GaSnSb (P3̄m1)
functional: DFT-r2SCAN
cell parameter a: 4.463 Å
cell length c: 10.89 Å
D_calc: 5.486 g/cc
nearest-neighbor distance averaged over all atoms: 2.653 Å
shortest Sb–neighbor distance in the first coordination shell: 2.721 Å
longest Sb–X distance (X = first-shell neighbor): 2.826 Å

ordered SnS₀.₂₅Se₁.₇₅ (P3m1)
functional: rVV10
cell parameter a: 3.910 Å
cell length c: 24.09 Å
D_calc: 5.517 g/cc
nearest-neighbor distance averaged over all atoms: 2.761 Å

CaMgHg₂Zn₃S₇ (Cm), at 1 GPa
functional: DFT-HSE06
cell parameter a: 29.15 Å
length of lattice vector b: 4.005 Å
cell length c: 5.612 Å
D_calc: 4.575 g/cc
nearest-neighbor distance averaged over all atoms: 2.399 Å
shortest S–neighbor distance in the first coordination shell: 2.319 Å

CeAgGe (P6₃mc)
functional: DFT-PBEsol
cell parameter a: 4.498 Å
cell length c: 7.354 Å
D_calc: 8.263 g/cc
nearest-neighbor distance averaged over all atoms: 2.773 Å
mean interatomic distance between silver and its 3 nearest neighbouring atoms: 2.617 Å
experimental value: a = 4.544, c = 7.711 Å (diffraction)